Calculated properties

the graphite/α-In$_{2}$Se$_{3}$ monolayer (octahedral indium down) contact was studied in r2SCAN+rVV10, where its rigid work of separation equals 0.304 J m-2, its sheet-to-surface distance equals 3.46 Å, its contact work function equals 4.31 eV and its E$_{vac}$(with sheet) − E$_{vac}$(without sheet) equals -0.338 eV. MgPtIn$_{4}$ (I4/mcm) was studied in r2SCAN, where its R(450 nm) equals 69 %, its R(550 nm) equals 67 %, its R(633 nm) equals 65 % and its R(650 nm) equals 65 %. Zr$_{3}$Cu$_{2}$Al$_{4}$ (C2/m) was studied in r2SCAN, where its B$_{0}$ equals 122 GPa. Within r2SCAN, Co$_{4}$Be$_{17}$Al$_{3}$ (I-42m) is found to have an atomic volume of 8.6 Å³ per atom. Ba$_{6}$Bi$_{4}$O (P4/mnc) was studied in r2SCAN+rVV10, where its site magnetic moment (max.) equals 0.20 μ_B, its spontaneous magnetization equals 0.00 T and its energetic preference for ferromagnetism over the lowest-lying alternative ordering equals -7 meV per magnetic atom. Sr$_{7}$Cu$_{16}$FeO$_{24}$ (C2) was studied in r2SCAN+U, where its total magnetic moment per atom equals 0.08 μB/atom. Within r2SCAN with spin–orbit coupling, Bi$_{2}$Te$_{3}$ (bismuth telluride) (Fmm2) (remark: The undoped crystal's own electrons and holes change the coefficient by 10 μV/K or more up to 10¹⁹ per cm³ at 300 K, up to 10²⁰ at 600 K and up to 10²⁰ at 900 K, and the second set's often at heavier doping and lower temperature too. Those values, of which some even have their sign reversed, hang on the gap, and on giving electrons and holes the same relaxation time. r2SCAN usually makes a gap too narrow. HSE06 gives these bands a gap of 0.17 eV) is found to have a thermopower S (undoped, a direction, 300 K) of -131 μV/K, a thermopower S (undoped, a direction, 600 K) of -87 μV/K, a thermopower S (undoped, a direction, 900 K) of -70 μV/K, a Seebeck coefficient S$_{b}$ of the undoped material at 300 K of 439 μV/K, a Seebeck coefficient S$_{b}$ of the undoped material at 600 K of 334 μV/K and a Seebeck coefficient S$_{b}$ of the undoped material at 900 K of 242 μV/K. Ta2Pt9Zn (P4/mmm) was studied in r2SCAN, where its colour parameter L* equals 81, its a* equals 0.00, its yellowness (b*) equals -3 and its chroma C* equals 3. Pnma CaMnO3(100) on Cmcm CaPtO3(110) was studied in r2SCAN+rVV10, where its work of separation equals 3.50 J m-2, its shortest distance across the interface equals 1.92 Å and its interface dipole potential step ΔV equals 0.305 eV. Within r2SCAN, SrGe2B2O8 (Pnma) is found to have an electric field gradient (EFG) V$_{zz}$ at strontium nuclei of 3.10 ×10²¹ V/m², a strontium electric field gradient (EFG) asymmetry parameter of 0.51, a magnitude of C$_{Q}$(Sr) of 22.8 MHz, a highest Sr NQR frequency of 3.72 MHz, an electric field gradient (EFG) V$_{zz}$ at germanium nuclei of -2.62 ×10²¹ V/m² and a germanium electric field gradient (EFG) asymmetry parameter of 0.89. Sc$_{2}$InSe$_{4}$ (100) (Cmcm) (Sc$_{2}$InSe$_{4}$-terminated, with Sc$_{2}$InSe$_{4}$ beneath) was studied in r2SCAN, where its shift of the outer In atoms toward the vacuum, relative to the slab midplane equals 0.30 Å and its shift of the outer Sc atoms toward the vacuum, relative to the slab midplane equals -0.31 Å. Within r2SCAN+rVV10, SrLaSe2F (P4/nmm) (remark: elastically unstable) is found to have a single-crystal elastic constant C11 of 101 GPa, a single-crystal elastic constant C12 of 36.1 GPa, a single-crystal elastic constant C13 of 37.7 GPa, a single-crystal elastic constant C33 of 74.2 GPa, a single-crystal elastic constant C44 of -7.3 GPa and a single-crystal elastic constant C66 of 41.9 GPa. AgIn$_{4}$AlTe$_{8}$ (P-42m) (300 K) was studied in r2SCAN+rVV10, where its ω at 50% κ$_{ph}$ accumulation equals 25 cm^-1 and its ω at 90% κ$_{ph}$ accumulation equals 51 cm^-1. Pd$_{2}$S$_{3}$ (Pmmn) was studied in rev-vdW-DF2, where its ΔH$_{f}$ equals -0.25 eV per atom. CsSrSbCl$_{6}$ (P312) was studied in r2SCAN+rVV10 shifted to the HSE06 gap, where its long-wavelength refractive index equals 1.76, its ion-clamped dielectric constant equals 3.10, its index of refraction at 589 nm equals 1.82, its static electronic birefringence equals 0.012, its birefringence (λ = 589 nm) equals 0.016 and its Abbe value equals 19. Within r2SCAN, K$_{2}$SnP$_{2}$O$_{7}$ (P2$_{1}$/c) is found to have a closest P–O contact distance of 1.49 Å, a closest Sn–O contact distance of 2.13 Å and a closest K–O contact distance of 2.62 Å. When UPdIn (P-62m) is measured, the ordered moment is 1.5 μB (for U). Within r2SCAN, UPdIn (P-62m) is found to have a DOS within ~0.2 eV of E$_{F}$ of 1.043 states/eV per atom, a spin polarisation near the Fermi level of 46.62 % and a max. atomic spin moment m$_{s}$ of 2.471 μ_B. Nb$_{3}$V (Fm-3m) was studied in r2SCAN, where its total magnetic moment per atom equals 0.00 μB/atom. S on Sn's site in SnGeS3 (P21/c) was studied in r2SCAN+rVV10 with HSE06 band edges (remark: further charges may be stable), where its zero-phonon line for electron capture in charge state +1 equals 2.01 eV, its Franck–Condon shift for electron capture at charge +1 equals 0.47 eV, its mean phonon energy E$_{ph}$ for capture of an electron by the +1 charge state equals 30 meV, its lower bound on the HR factor for electron capture at charge +1 equals 15.8, its classical barrier for electron capture by multiphonon emission at a center of charge +1 equals 1.28 eV and its PL peak position for radiative electron capture by the +1 charge state equals 1.55 eV. Within r2SCAN, CaCoGa3 (C2/m) is found to have a single-crystal elastic constant C46 of 5.7 GPa. Within r2SCAN, Be3HgTe4 (P-43m) (-3% biaxial strain in the (110) plane) is found to have a strain energy E$_{s}$ of 15.70 meV atom⁻¹ and a mean in-plane stress σ$_{∥}$ (positive = tensile) of -3.324 GPa. Within r2SCAN, Ag5Zn4Al (P4/mmm) is found to have an electric field gradient (EFG) V$_{zz}$ at aluminum nuclei of -0.45 ×10²¹ V/m², an aluminum electric field gradient (EFG) asymmetry parameter of 0.00, a magnitude of C$_{Q}$(Al) of 1.60 MHz and a highest Al NQR frequency of 0.481 MHz. A pair made of germanium on the lanthanum site and germanium on the lanthanum site in hexagonal lanthanum oxide (P-3m1) was studied in PBE0 (remark: the host may rearrange around Ge_La–Ge_La(+3)), where its trap level E$_{t}$ − E$_{v}$ (+3/+2) equals 1.05 eV. Within evGW0@r2SCAN, Zn$_{3}$Al$_{3}$Si$_{2}$TaO$_{14}$ (P321) is found to have a calculated E$_{g}$ of 5.94 eV. RbNaCoBr4 (P21/m) was studied in HSE06, where its largest unsigned sphere-projected magnetic moment among cobalt sites equals 2.60 μ_B. Within r2SCAN, BiTa$_{3}$O$_{9}$ (P2$_{1}$/m) is found to have a modulus of elasticity in shear of 82.9 GPa, an elastic modulus of 202 GPa, a Poisson's ratio σ of 0.22, a mass per unit volume of 8.87 g/cm^3, a bulk modulus under hydrostatic loading of 118 GPa and a universal anisotropy index (5G_V/G$_{R}$ + K$_{V}$/K$_{R}$ − 6) of 0.69. Ag$_{2}$Te$_{2}$O$_{5}$ (Ima2) was studied in r2SCAN+rVV10 shifted to the HSE06 gap, where its direct absorption edge (α = 1 μm⁻¹) equals 3.42 eV, its calculated optical absorption onset relative to E$_{g}$ equals 0.31 eV, its direct absorption edge (α = 10 μm⁻¹) equals 3.95 eV, its direct absorption coefficient at 589 nm equals 0.00 per μm and its ideal solar conversion efficiency of a 0.5 micron thick PV cell without phonon-assisted absorption equals 1.4 %. Within HSE06, Lu$_{2}$Ge$_{2}$O$_{7}$ (lutetium pyrogermanate) (P-1) is found to have a calculated E$_{g}$ of 5.31 eV. A hydrogen interstitial defect in Na$_{2}$Ba$_{2}$UO$_{2}$S$_{4}$ (P-1) (Δμ at the growth limit of lowest defect ΔH$_{f}$) was studied in r2SCAN with HSE06 band edges, where its defect formation energy ΔH$_{D}$,q (q = +1, E$_{F}$ = E$_{V}$) equals -0.55 eV and its defect formation energy ΔH$_{D}$,q (q = 0, E$_{F}$ = E$_{V}$) equals 0.80 eV. Within r2SCAN, YFe$_{2}$Si$_{2}$ (101) (I4/mmm) (terminated by a half layer of Y, with Fe beneath) is found to have a direction-averaged surface stress (tensile positive) of -0.1 N/m. Cs$_{3}$AmF$_{7}$ (Cm) was studied in r2SCAN, where its number of electrons in occupied 5p states per Cs atom equals 5.9, its VBM-referenced center of mass of the occupied Cs 5p partial DOS equals -6.06 eV, its number of electrons in occupied 6d states per Am atom equals 1.1, its VBM-referenced center of mass of the occupied Am 6d partial DOS equals -3.36 eV, its number of electrons in occupied 5f states per Am atom equals 5.7 and its VBM-referenced center of mass of the occupied Am 5f partial DOS equals -0.92 eV. Within r2SCAN with HSE06 band edges, lithium on the zinc site in Zn$_{4}$BeS$_{5}$ (I-4m2) (Wyck. 4e, frac. coords [0, 0, 0.2]) (remark: further charges may be stable) is found to have a no. of unpaired electrons for defect charge 0 of 1 and a no. of unpaired electrons for defect charge -1 of 0.00.